[DFT (r2SCAN)] CaNi4Ge6 in I-42m: resistivity times mean free path along worst axis = 17.7 ×10⁻¹⁶ Ω m²
[DFT (r2SCAN)] orthorhombic CaVO3, (110) slab: surface energy = 1.14 J/m2
[r2SCAN+rVV10] platinum(V) fluoride in P21/c: volume = 12.5 Å³/atom [expt.: volume 14.00 Å³/atom (293 K, diffraction)]
[hybrid DFT (HSE06)] potassium metasilicate in P21/c (remark: it relaxed far from the starting structure): calculated band gap = 5.40 eV
[DFT (r2SCAN)] ZrGa2 in Cmmm: plasma energy = 4.2 eV, root mean square Fermi speed = 0.63 ×10⁶ m/s, states of both spins at Fermi level = 0.30 per eV per atom, electron phonon coupling lambda = 0.31, transport electron phonon coupling = 0.33, phonon energy below which half of the transport coupling lies = 16 meV
[PET-OMat-S+D3(BJ) (machine-learned potential)] RbIrSe2 in R-3m, using the KIrSe2 cell parameters (remark: without LO-TO splitting): highest zone-center phonon = 227 cm-1
[DFT (r2SCAN)] Rh2PdSi in P4/mmm: mean Bader charge (Rh) = -0.57 e, mean Bader charge (Pd) = -0.12 e, mean Bader charge (Si) = 1.26 e
[DFT (r2SCAN)] Mn8Fe3H22 in P-43m: largest atomic moment = 4.00 μB, magnetisation = 0.00 T, lead of parallel spins over the best other order = -245 meV per magnetic atom
[hybrid DFT (HSE06)] HfNiAg in I4mm: density of states within about 0.2 eV of the Fermi level = 0.263 states/eV per atom, mean Fermi velocity = 6.574 10⁵ m/s
[DFT (r2SCAN)] Sc2NiS in Cmcm: interband ε2 (0.5 eV) = 65, interband ε2 (0.75 eV) = 36, interband ε2 (1 eV) = 19, interband ε2 (1.25 eV) = 18, interband ε2 (1.5 eV) = 19, interband ε2 (2 eV) = 11
[vdW-DF3-opt2] α-trimagnesium dibismuthide in P-3m1: formation energy = -0.25 eV/atom [expt.: formation enthalpy -126.8 kJ/mol]
[r2SCAN+U+rVV10] CuPtCl4 in C2/c: field gradient Vzz (Cu) = 16.5 ×10²¹ V/m², field gradient's asymmetry (Cu) = 0.01, quadrupole coupling size (Cu) = 87.5 MHz, highest NQR line (Cu) = 43.8 MHz
[DFT (r2SCAN)] Hf3NbC4 in R-3m: bulk modulus = 262 GPa
[hybrid DFT (HSE06)] Cu2OCl2 in Fddd: calculated band gap = 0.00 eV
[r2SCAN+SOC] LaAuZn3 in I4mm, using the SrAuZn3 cell parameters: calculated band gap = 0.00 eV
[DFT (r2SCAN)] lithium niobite in P63/mmc, Co_{Nb}, Co doping level: 5.56%: lattice constant a = 2.901 Å, lattice constant c = 10.41 Å, mean distance from the doped site to its 6 nearest neighbours = 2.155 Å, change in volume per atom = -0.341 %
[DFT (r2SCAN)] RbTbO2 in R-3m: hole mass (in the ab plane) = 1.8 m_e, hole mass (along c) = 3.6 m_e
[DFT (r2SCAN)] AgAs3O8 in C2/m: elastic constant (C44) = 22.8 GPa, elastic constant (C55) = 34.2 GPa, elastic constant (C66) = 41.1 GPa, elastic constant (C15) = -31.7 GPa, elastic constant (C25) = -19.7 GPa, elastic constant (C35) = -33.2 GPa
[hybrid DFT (HSE06)] Ba3NiGe2O8 in P-3m1: calculated least direct gap = 5.21 eV
[PBE0] monoclinic ZrO2 in P21/c, La on Zr's site next to interstitial H (remark: the host may rearrange around La_Zr–H_i(+2); the host may rearrange around La_Zr(+1)): binding energy (positive if they attract) (La_Zr(+1) + H_i(+1) → La_Zr–H_i(+2)) = 0.13 eV
[r2SCAN+rVV10] CeYb3S6 in P21/m: site moments (Ce) = -0.40 μB
[r2SCAN + spin-orbit coupling] Zn4OF6 in P42/nmc, holes in the valence band: highest power factor over relaxation time (300 K) = 19 ×10¹⁰ W/(m K² s), highest power factor over relaxation time (600 K) = 23 ×10¹⁰ W/(m K² s), highest power factor over relaxation time (900 K) = 23 ×10¹⁰ W/(m K² s)
[DFT (r2SCAN)] SrMgOsO6 in P312: electron effective mass = 1.20 m_e
[r2SCAN+U] Sr2MnSnO6 in P4/mmm: elastic constant (C11) = 334 GPa, elastic constant (C12) = 94.7 GPa, elastic constant (C13) = 93.3 GPa, elastic constant (C33) = 327 GPa, elastic constant (C44) = 104 GPa, elastic constant (C66) = 107 GPa